HfGeTe₄ (#31) | r2SCAN+rVV10 | volume: 31 Å³ per atom; vs measured: HfGeTe4 (Cmc21): volume 29.03 Å³/atom (290 K, diffraction)
WSi₃C₄ (#156) | GFN1-xTB (tight binding) | volume: 12 Å³ per atom